Calculated properties

Within r²SCAN+rVV10, CaHgPoTe in Pmmm, orthorhombic is found to have a shear modulus G of 17 GPa and a Young's modulus E of 45 GPa.
Within r2SCAN, Al4CuRu in P4/mcc, tetragonal (remark: doubtful) is found to have a lowest zone-centre optic mode frequency (negative when imaginary) of 78.03 1/cm.
Cl6SnZr in R-3, rhombohedral was studied in PBEsol, where its lowest zone-centre optic mode frequency (negative when imaginary) equals 51.57 1/cm, its average electronic part of the relative permittivity equals 4.825 and its long-wavelength refractive index n∞ averaged over polarisation directions equals 2.197.
In experiments on Cu2MgS4Si (Pmn21), the band gap is 3.2 eV (powder, UV/Vis/NIR diffuse reflectance). Within r²SCAN+U, wurtz-stannite Cu2MgS4Si is found to have a theoretical direct gap Eg^dir of 2.70 eV.
Cl2CrCs2F4 in I4/mmm, tetragonal was studied in HSE06, where its maximum absolute site-projected moment within Cr spheres equals 1.64 Bohr magnetons.
S2Se2SiSr2 in P2_1/m, monoclinic was studied in r²SCAN+rVV10, where its minimum Si–S interatomic distance equals 2.12 angstrom, its minimum Si–Se interatomic distance equals 2.26 angstrom and its minimum Sr–S interatomic distance equals 2.93 angstrom.
Within r2SCAN, FeLa5Zn2 in Pbam, orthorhombic is found to have a net spin moment of 0.0 Bohr magnetons per atom.
Within r²SCAN+rVV10, the (20-1) surface of P2Se2Te in C2/m, monoclinic is found to have an E_surf of 0.3 J/m².
Within r2SCAN, AgSiTa3 in P4/mbm, tetragonal is found to have a theoretical band gap of 0.0 eV.
L10 RhV was studied in SCAN+rVV10, where its mean density of states in a window of roughly ±0.2 eV centred on EF equals 1.011 states/eV per atom and its average Fermi velocity equals 4.563 10⁵ m/s.
CaPdPtSr in Amm2, orthorhombic was studied in r2SCAN, where its mean Bader atomic volume of strontium equals 19.4 Å³, its mean Bader atomic volume of calcium equals 14.8 Å³, its mean Bader atomic volume of palladium equals 30.8 Å³ and its mean Bader atomic volume of platinum equals 34.3 Å³.
Mg3MoN4 in Fmm2 was studied in r2SCAN, where its density equals 4.46 g/cm^3, its E_hull (compound itself excluded from the hull) equals 130 meV/atom and its atomisation energy per atom equals 4.61 eV atom⁻¹.
F on O's site next to Si on Hf's site in HfZrO4 in Pc (an ordered alloy) was studied in r2SCAN (remark: some electrons of F_O–Si_Hf(-3) may be the host's own; some electrons of Si_Hf(-2) may be the host's own), where its pair binding energy for F(O)′ + Si(Hf)′′ → (F(O)-Si(Hf))′′′ (energy cost of separating the pair) equals 0.82 eV.
Within r²SCAN+rVV10, cubic YB12 (100) deposited on orthorhombic La2TiO5 (100), lattice match 3 is found to have a shortest interfacial contact distance of 1.37 angstrom and an interface dipole (ID) of 2.92 eV.
Within r2SCAN, B2Eu2GeO8 in Pbcn, orthorhombic is found to have a shear modulus G of 72.4 GPa, a Young's modulus E of 184 GPa, a Poisson's ratio of 0.27, a density of 6.16 g/cm^3, a bulk modulus of 128 GPa and an elastic anisotropy (universal index) of 0.21.
C9H3Co2FO6 in C2/c, monoclinic was studied in r²SCAN+rVV10, where its hole effective mass along the c axis equals 8.2 m_0.
Within HSE06+D3, an atomically thin sheet of HNbS2 in R3m, rhombohedral (layer count 3) (remark: doubtful) is found to have a surface ionisation energy of 6.7 eV.
BaMgSe2 in Cmcm was studied in r²SCAN+rVV10, where its theoretical volume deformation potential of the minimum direct band gap equals 4.07 eV and its bulk modulus equals 42.9 GPa.
Within r²SCAN+rVV10 with HSE06 band edges, interstitial H in BaGeSiS4 in P21/m is found to have a (+1/-1) defect level above the top of the valence band of 1.83 eV and a (+1/-1) defect level below the bottom of the conduction band of 1.57 eV.
Ag4Zn in I4/m, tetragonal was studied in r2SCAN, where its 4d orbital population per Ag atom (occupied states) equals 9.9, its EF-referenced center of mass of the occupied Ag 4d partial DOS equals -4.96 eV, its 3d orbital population per Zn atom (occupied states) equals 10 and its EF-referenced center of mass of the occupied Zn 3d partial DOS equals -7.67 eV.
Within r²SCAN+rVV10, hexagonal Si3N4 (10-10) deposited on rhombohedral NaLuS2 (10-14), lattice match 2 is found to have a work of separation of 1.71 J/m², a shortest interfacial contact distance of 2.17 angstrom and an interface dipole (ID) of 0.261 eV.
Within LDA, As4O2Se3S in P1 (remark: doubtful: it includes the strain energy of another functional's geometry) is found to have an alloy formation enthalpy from the P1 parent compounds As2OS2 and As2OSe2 of 9.550 meV/atom.
Within r2SCAN, AgSr8 in I4/mmm, tetragonal is found to have a distance to the convex hull of 108 meV/atom, an atomisation energy per atom of 1.87 eV atom⁻¹ and a density of 3.02 g/cm^3.
Within HSE06, TaNbB4 in Immm is found to have a mean density of states in a window of roughly ±0.4 eV centred on EF of 0.268 states/eV per atom.
Mg2Ru2P in P4/mbm was studied in r2SCAN, where its mean density of states in a window of roughly ±0.2 eV centred on EF equals 0.299 states/eV per atom.
gahnite (Al2O4Zn) (shear strain of +3% between the [001] and [110] directions) was studied in HSE06, where its theoretical minimum direct energy gap equals 5.814 eV, its harmonic average of the effective mass of holes over crystal directions equals 0.930 m_0, its E(ε) − E(0) equals 3.991 meV/atom and its σ_shear equals 4.510 GPa.
Within HSE06+D3, In2SiTe in I-42d, tetragonal is found to have a mean atomic volume of 30 Å³/atom.
AgBr3Rb in I4/m, tetragonal was studied in MS-PBEl (remark: doubtful: it includes the strain energy of another functional's geometry), where its E_f equals -0.9 eV atom⁻¹.
CaHf27N54Zr26 in P-1, triclinic was studied in r2SCAN, where its mean atomic volume equals 12 Å³/atom.
Cr2FeIrO8 in Cmmm, orthorhombic was studied in HSE06, where its maximum absolute site-projected moment within Fe spheres equals 3.99 Bohr magnetons, its maximum absolute site-projected moment within Cr spheres equals 1.78 Bohr magnetons, its maximum absolute site-projected moment within Ir spheres equals 0.83 Bohr magnetons and its maximum absolute site-projected moment within O spheres equals 0.26 Bohr magnetons.
K3La2SmTe6 in C2/m was studied in r²SCAN+rVV10, where its DOS effective mass md* of the conduction band equals 1.4 m_0, its CB effective density of states at 300 K equals 4.1e+19 cm^-3, its energy distance from the lowest conduction band to the next equals 0.23 eV, its mh equals 0.72 m_0, its mdh* equals 1.3 m_0 and its Nv at 300 K equals 3.6e+19 cm^-3.
Within r²SCAN+rVV10, InP3Rb6S14 in C2/c, monoclinic is found to have an average partial charge on rubidium by Bader partitioning of 0.83 e, an average partial charge on indium by Bader partitioning of 1.42 e, an average partial charge on phosphorus by Bader partitioning of 1.67 e and an average partial charge on sulfur by Bader partitioning of -0.82 e.